Computed values

According to r²SCAN, Au2Ca2Sr [Cmc2_1, No. 36] has a number of 5d electrons per gold atom in filled states of 9.9 and an occupied Au 5d band center relative to the Fermi level of -4.78 eV.

At the r²SCAN+U level, CrF6Pb2 [P-1, No. 2] shows a calculated band-gap energy of 2.6 eV.

According to r²SCAN, monoclinic BaIrO3 [C2/m, No. 12] has a DOS at the Fermi level of 0.31 per eV per atom.

At the PBEsol+DMFT level, H4MnAs3NS6 [R3] (+1.5% biaxial strain in the (0001) plane) shows a maximum dynamically screened moment of a d shell in the paramagnetic state of 4.816 μ_B and an instantaneous d-shell moment (maximum over sites) of 4.835 μ_B.

Experiment gives Te (P3121) a volume of 33.94 Å³/atom (diffraction). At the vdW-DF3-opt1 level, Te [P3_121, No. 152] (remark: doubtful: it relaxed to a cell whose proportions differ from the given one's by over 8%) shows an atomic volume of 33 A^3/atom.

At the PBEsol level, CsH6IrSr [F-43m, No. 216] shows a minimum optical phonon frequency ω_min at the Γ point (imaginary modes negative) of 67.37 cm⁻¹, a one-third of the trace of the high-frequency dielectric tensor of 3.715, an isotropically averaged refractive index n(λ → ∞) of 1.927 and a Δn (ne − no) of 0.000.

At the r²SCAN level, Au10Ge2Sr [Fmmm, No. 69] shows a density of states at the Fermi level with spin-orbit coupling of 0.34 per eV per atom.

According to r²SCAN, sillenite Bi12O20Ti has an average on-site IFC (Bi) of 219 N/m, an average on-site IFC (Ti) of 526 N/m and an average on-site IFC (O) of 151 N/m.

According to r²SCAN+rVV10, CaHPO4·2H2O [Cc, No. 9] has a number of 1s electrons per hydrogen atom in filled states of 0.4, an occupied H 1s band center relative to the valence band maximum of -6.51 eV, a number of 3p electrons per phosphorus atom in filled states of 1.1, an occupied P 3p band center relative to the valence band maximum of -4.67 eV, a number of 2p electrons per oxygen atom in filled states of 5.1 and an occupied O 2p band center relative to the valence band maximum of -2.74 eV.

At the r²SCAN level, NiAs-type CoSe [P63/mmc] shows a centre wavenumber of the strongest Raman band of 157 cm⁻¹.

According to PBEsol, CdKSnTe4Tl (010) [I222, No. 23] (12.6 Å film) has a calculated band-gap energy of 1.2 eV.

According to BEEF-vdW, ordered AlSe0.5S0.5 [P3m1, No. 156] (remark: without LO-TO splitting) has a highest-frequency Γ mode without LO–TO splitting of 468 cm⁻¹.

According to r²SCAN+rVV10, C2H6Br2SSe [P2_1/c, No. 14] has a splitting of the top two valence bands of 0.00 eV.

According to PBEsol, Pt3Si (100) [Pnma, No. 62] (5.5 Å film) has an E_vac − EF of 5.0 eV.

At the r²SCAN level, Bi2O3 [P6_3mc, No. 186] shows an energy of the nonpolar reference structure relative to the polar phase of 231 meV/atom.

At the HSE06 with spin–orbit coupling level, electrons in monoclinic O3Sc2 shows a maximum PF/τ at 300 K of 4.4 ×10¹⁰ W/(m K² s), a maximum PF/τ at 600 K of 12 ×10¹⁰ W/(m K² s) and a maximum PF/τ at 900 K of 17 ×10¹⁰ W/(m K² s).

According to r²SCAN+rVV10, AlBaCaCu [R3m, No. 160] has a ηQ(Cu) of 0.00, an abs(CQ) for Cu of 20.3 MHz, a highest Cu NQR frequency of 10.2 MHz, an EFG Vzz (Al) of 1.41 ×10²¹ V/m², a ηQ(Al) of 0.00 and an abs(CQ) for Al of 5.00 MHz.

At the r²SCAN level, Bi2CoZr4 [I4/mcm, No. 140] shows a number of 4d electrons per zirconium atom in filled states of 3.1, an occupied Zr 4d band center relative to the Fermi level of -1.81 eV, a number of 3d electrons per cobalt atom in filled states of 7.8, an occupied Co 3d band center relative to the Fermi level of -2.10 eV, a number of 6s electrons per bismuth atom in filled states of 1.7 and an occupied Bi 6s band center relative to the Fermi level of -11.19 eV.

At the r²SCAN+rVV10 level, CuLa2RbSSe3 [Cmcm, No. 63] shows an energy above the convex hull of 19 meV/atom, an atomisation energy per atom of 4.93 eV/atom and a ρ of 5.11 g/cc.

According to DD-RSH-CAM, V_O in perovskite O3ScY (site 8d at 0.19 0.57 0.69) (remark: further charges may be stable) has a (-1/-2) charge transition level above the VBM of 6.78 eV and a (-1/-2) charge transition level below the CBM of 0.95 eV.

According to HSE06, BeSe2Te2Zn3 [Pmm2, No. 25] (remark: without LO-TO splitting) has a highest-frequency Γ mode without LO–TO splitting of 483 cm⁻¹.

According to r²SCAN, CoGaY [Pnma, No. 62] has a formation energy from the elements of -0.5 eV/atom.

According to r²SCAN, Au4La3Zn4 [Immm, No. 71] has an interband imaginary permittivity ε″ at 0.5 eV of 109, an interband imaginary permittivity ε″ at 0.75 eV of 60, an interband imaginary permittivity ε″ at 1 eV of 37, an interband imaginary permittivity ε″ at 1.25 eV of 27, an interband imaginary permittivity ε″ at 1.5 eV of 24 and an interband imaginary permittivity ε″ at 2 eV of 17.

According to r²SCAN with HSE06 band edges, O on F's site in AcSF [P4/nmm] has a (+1/-1) charge transition level above the VBM of 0.78 eV and a (+1/-1) charge transition level below the CBM of 2.14 eV.